Calculated properties

[DFT (r2SCAN)] CuPt4Ca2Sb3 (P-4m2): CIELAB lightness L* = 74, CIELAB red-green coordinate a* = 4, colour coordinate b* = 2, chroma in the CIE L*a*b* colour space = 4
[SCAN+rVV10] VHf3CN3 (Pmmm) (remark: doubtful): electronic density of states near the Fermi level (within about 0.2 eV) = 0.253 states/eV per atom, largest on-site spin moment = 2.127 μ_B
[DFT (r2SCAN)] zhangpeishanite (barium fluorochloride): lattice contribution to the thermal conductivity along a at room temperature (Boltzmann transport, r2SCAN functional) = 3.34 W/m·K, κ_lat,b (300 K, BTE, r2SCAN) = 3.34 W/m·K, lattice thermal conductivity κ_L in the c direction at room temperature from the phonon BTE with the r2SCAN functional = 2.18 W/m·K, phonon mean free path at 50% cumulative lattice thermal conductivity at room temperature (BTE, r2SCAN) = 14.2 nm, isotopically pure average lattice thermal conductivity at room temperature (r2SCAN, BTE) = 2.97 W/m·K, Γ_4ph/Γ_total of heat-carrying phonons at room temperature (r2SCAN, BTE) = 8.2 %
[DFT (PBEsol)] ScAlGe2O7 (C2): G_Hill = 38.70 GPa, Young's modulus (Voigt–Reuss–Hill average) = 107.1 GPa, Poisson's ratio (Voigt–Reuss–Hill average) = 0.383, isotropic aggregate V_P = 6.828 km/s, transverse elastic wave velocity in the polycrystal = 2.970 km/s
[r²SCAN+rVV10] C30H34 (P-1): average volume per atom = 8.4 Å³/atom [experiment: volume = 9.24 Å³/atom (296 K, diffraction)]
[r²SCAN+U] VNaRb2F6 (R-3m): modulus of rigidity = 27.2 GPa, modulus of elasticity = 68.7 GPa, Poisson's ratio = 0.26, volumetric mass density = 3.96 g/cm^3, bulk modulus −V(∂P/∂V) = 47.9 GPa, universal anisotropy = 0.01 [experiment: VNaRb2F6 (elpasolite, Fm-3m): density = 3.92 g/cm³ (powder)]
[r²SCAN+D3(BJ)] C18H10Cl2O2S2 (P-1): lattice parameter a = 3.830 angstrom, cell length b = 8.759 angstrom, lattice parameter c = 11.20 angstrom, volumetric mass density = 1.748 g/cm^3, ⟨d_NN⟩ = 1.266 angstrom, smallest first-neighbour distance of carbon = 1.080 angstrom [experiment: a = 3.861, b = 8.825, c = 11.232 Å (single crystal, 130 K, single-crystal X-ray diffraction, on the paper's own axes)]
[DFT (r2SCAN)] FeCa2N2 (C2/m): Néel transition temperature = 105 K, mean-field transition temperature T_MF = 1290 K, Curie–Weiss temperature = -1280 K, total magnon bandwidth W_mag = 116 meV, max. magnon speed = 33 km/s, lowest magnon velocity = 13 km/s